{"compound": "CaZnSn", "space_group": "P63mc, hexagonal", "system": "external pressure of 1.5 GPa", "method": "r2SCAN", "cell parameter a [Å]": 4.612, "length of lattice vector c [Å]": 7.474, "mass per unit volume [g/cm3]": 5.407, "mean nearest-neighbour distance [Å]": 2.837, "shortest Sn–neighbor distance in the first coordination shell [Å]": 2.750, "distance from Sn to its farthest first-shell neighbor [Å]": 3.387, "expt.": "CaZnSn (P63mc) at ambient pressure: a = 4.655, c = 7.628 Å (diffraction)"}
{"compound": "Sr6LiMgIn4", "space_group": "C2/m", "system": "-0.5% uniaxial strain along [100]", "method": "r2SCAN", "V/N [Å³ per atom]": 34.2}
{"compound": "Tl2CuHgCl6", "space_group": "C2/m, monoclinic", "method": "r2SCAN+rVV10", "V/N [Å³ per atom]": 26.3}
{"compound": "Hf2CN4", "space_group": "P-3m1, trigonal", "method": "SCAN+rVV10", "V/N [Å³ per atom]": 12.0}